Calculations on Ca3AsCl3 [No. 221] with HSE06 yield a calculated bandgap of 2.76 eV.
With PBEsol, we obtain for zinc-blende BeS [F-43m] (+2.4% uniaxial strain along [111]) a calculated bandgap of 2.87 eV. Experiment gives unstrained BeS (F-43m) a band gap of 5.5 eV.
With HSE06, we obtain for Sc2HfO4I2 [No. 164] a calculated bandgap of 2.67 eV.
Calculations on scheelite-type silver perrhenate (constrained to the NaReO4 lattice) with r2SCAN (remark: doubtful) yield a calculated bandgap of 2.17 eV.
With HSE06, we obtain for hollandite titanium dioxide [No. 87] a calculated bandgap of 4.21 eV. In experiments on TiO2 (tetragonal), the band gap is 3.05 eV.
With r2SCAN, we obtain for sodium aluminate [No. 61] a calculated bandgap of 4.71 eV.
Calculations on CoSCl8 [No. 24] with r2SCAN yield a calculated bandgap of 1.60 eV.
Calculations on La2PI [No. 194] with r2SCAN+rVV10 yield a calculated bandgap of 0.00 eV.
Calculations on AlB2-type magnesium diboride [No. 191] (at 10 gigapascals) with PBEsol yield a calculated bandgap of 0.00 eV. When MgB2 (P6/mmm) at ambient pressure is measured, the band gap is 0 eV (a metal, no gap).
With GW (G0W0 from r2SCAN), we obtain for Sr2GeO4 [P21/c] (start: r²SCAN) a calculated bandgap of 6.49 eV.
Calculations on indium nitride with HSEsol yield a calculated bandgap of 0.64 eV. As measured, InN (P63mc) has a band gap of 0.7 eV (wurtzite, 298 K, approximate).
Calculations on strontium [No. 225] with HSE06 yield a calculated bandgap of 0.00 eV. As measured, it has a band gap of 0 eV (a metal, no gap).
With HSE06, we obtain for Cs2NaBF6 [No. 225] a calculated bandgap of 8.32 eV.
With HSE06, we obtain for BaAuF [No. 129] a calculated bandgap of 1.64 eV.
With HSE06, we obtain for Tl2PbCdTe4 [I-42m] a calculated bandgap of 0.00 eV.
With rSCAN, we obtain for ZnGeN2 [R-3m] a calculated bandgap of 1.25 eV. As measured, ZnGeN2 (Pna21) has a band gap of 3.42 eV (powder).
With r2SCAN+rVV10, we obtain for Ga2SiF6 [No. 164] a calculated bandgap of 4.89 eV.
With HSE06, we obtain for Sn3P4O12F6 [No. 2] a calculated bandgap of 3.31 eV.
With HSE06@PBE, we obtain for MgBeSe2 [No. 156] a calculated bandgap of 3.62 eV.
With r2SCAN, we obtain for HfAlB4 [P6/mmm] a calculated bandgap of 0.00 eV.
With HSE06, we obtain for CsAuS2 [No. 127] a calculated bandgap of 1.99 eV.
With HSE06, we obtain for lithium metagermanate [No. 36] a calculated bandgap of 5.67 eV. In the lab, it shows an optical gap of 6.0 eV.
Calculations on BaTeI [C2/m] with r2SCAN yield a calculated bandgap of 1.16 eV.
Calculations on Te2BrCl [No. 12] with HSE06+D3 yield a calculated bandgap of 1.51 eV.
With PBE0@PBE, we obtain for zinc selenide ((001) in-plane biaxial strain of +0.75%) a calculated bandgap of 3.05 eV. In the lab, ZnSe (F-43m) shows a band gap of 2.7 eV (p-type).
Calculations on NaNCO [No. 160] with WC yield a calculated bandgap of 4.53 eV.
Calculations on LiAuTe4 [No. 13] with HSE06 yield a calculated bandgap of 0.59 eV.
Calculations on stannite copper zinc silicon selenide with HSE06 yield a calculated bandgap of 1.61 eV. In the lab, Cu2ZnSiSe4 (orthorhombic, wurtzite-derived, Pmn21) shows a band gap of 2.2 eV.
With PBE+D3(BJ), we obtain for B1 strontium selenide a calculated bandgap of 2.16 eV. Experiment gives SrSe (Fm-3m) an optical gap of 3.73 eV (NaCl type, 300 K, absorption edge).
With r2SCAN, we obtain for RuMo3N4 [P-6m2] a calculated bandgap of 0.00 eV.
Calculations on orthorhombic perovskite KHgF3 with HSE06 yield a calculated bandgap of 2.85 eV.
With PBE, we obtain for InGaNAs [No. 25] a calculated bandgap of 0.00 eV.